Computed values

1. beta-lead phosphate (space group R-3m): a Pourbaix diagram (r2SCAN+rVV10, with tabulated energies of ions and oxides) largest share of its atoms other than O and H that dissolve or leave as gas from pH 5 to 9 and from 0.6 to 1 V 0.0 %, volume of the solids with oxygen that it turns into where it is least stable from pH 5 to 9 and from 0.6 to 1 V, over its own 0.0, largest driving force to decompose in water from pH 5 to 9 and from 0.6 to 1 V 0.00 eV per atom, log10 of its highest solubility in mol/kg from pH 5 to 9 and from 0.6 to 1 V -6.4